Calculated properties

crystal; symmetry; system; theory; result; measured
orthorhombic AgAuNb; Cmme; -; r²SCAN; frequency of the lowest Γ-point optical mode (negative values denote imaginary frequencies) 41.10 1/cm; -
alpha-cristobalite O2Si; P4_12_12; +1% [001] uniaxial strain; GGA-PBEsol; frequency of the lowest Γ-point optical mode (negative values denote imaginary frequencies) 29.87 1/cm; -
tetragonal CdCsNaS4Sn; I-4; -; HSE; frequency of the lowest Γ-point optical mode (negative values denote imaginary frequencies) 54.34 1/cm; -
cubic ScV4W; F-43m; -; GGA-PBEsol; frequency of the lowest Γ-point optical mode (negative values denote imaginary frequencies) 134.1 1/cm; -
tetragonal AgAl2AsSe2; I-4m2; -; BEEF-vdW; frequency of the lowest Γ-point optical mode (negative values denote imaginary frequencies) 34.71 1/cm; -
monoclinic Al6As4GaSb3; C2/m; -; GGA-PBEsol; frequency of the lowest Γ-point optical mode (negative values denote imaginary frequencies) 46.56 1/cm; -
tetragonal ordered LiCl0.5Br0.5; P-4m2; 1 GPa; GGA-PBEsol; "frequency of the lowest Γ-point optical mode (negative values denote imaginary frequencies) 79.75 1/cm; mean clamped-ion dielectric constant 2.751; direction-averaged n(0) 1.659; optical birefringence (extraordinary minus ordinary) -0.002"; -
rhombohedral CHf2In; R-3m; -; HSE; frequency of the lowest Γ-point optical mode (negative values denote imaginary frequencies) 83.19 1/cm; -
cubic CoCuGaSc; F-43m; with the lattice vectors of ScIrCoGa; HSE; frequency of the lowest Γ-point optical mode (negative values denote imaginary frequencies) 163.2 1/cm; -
tetragonal HfPd2Pt; P4/mmm; -; vdW-DF2; frequency of the lowest Γ-point optical mode (negative values denote imaginary frequencies) 82.07 1/cm; -
Cs2PtF4Cl2; I4/mmm; -2% uniaxial strain along [001]; GGA-PBEsol; "frequency of the lowest Γ-point optical mode (negative values denote imaginary frequencies) 30.20 1/cm; mean clamped-ion dielectric constant 2.852; direction-averaged n(0) 1.689; optical birefringence (extraordinary minus ordinary) 0.156"; -
orthorhombic MgRuSn; Pmmm; with the lattice vectors of MgRuGa; r²SCAN; frequency of the lowest Γ-point optical mode (negative values denote imaginary frequencies) 119.5 1/cm; -
CaO; -; +0.8% [110] uniaxial strain; LDA; "frequency of the lowest Γ-point optical mode (negative values denote imaginary frequencies) 282.6 1/cm; mean clamped-ion dielectric constant 3.877; direction-averaged n(0) 1.969"; unstrained CaO (Fm-3m): electronic permittivity = 3.28 (square of refractive index), refractive index = 1.837 (at 600 nm)
rhombohedral K2O8PbSe2; R-3m; (11-20) in-plane biaxial strain of -2.4%, no out-of-plane cell relaxation; r²SCAN; "frequency of the lowest Γ-point optical mode (negative values denote imaginary frequencies) 20.53 1/cm; mean clamped-ion dielectric constant 3.160; direction-averaged n(0) 1.778"; -
monoclinic Mg2O4Ti; C2/m; -; GGA-PBEsol; frequency of the lowest Γ-point optical mode (negative values denote imaginary frequencies) -174.8 1/cm; -
rock-salt GaTe; Fm-3m; -3% uniaxial strain along [111]; HSE; frequency of the lowest Γ-point optical mode (negative values denote imaginary frequencies) 69.06 1/cm; -